Computed values

When La₂PI₂ (P3̄m1, No. 164) is calculated with r2SCAN+rVV10, the net magnetization is 0.00 μ_B/atom.
We ran DFT-r2SCAN on alpha-quartz GeO₂ (P3₁21, No. 152) and found that its volume per atom is 13.6 Å^3/atom. As measured, it has a volume of 13.54 Å³/atom (298 K, diffraction).
We ran GFN1-xTB (tight binding) on α-Ti (P6₃/mmc, No. 194) (external pressure of 5 GPa) and found that its wavenumber of the lowest-lying optical phonon at the Brillouin zone centre (negative if imaginary) is 154.9 cm-1.
We ran r2SCAN+rVV10 on NaSc(SO₄)₂ (R3, No. 146) and found that its volume per atom is 15.2 Å^3/atom.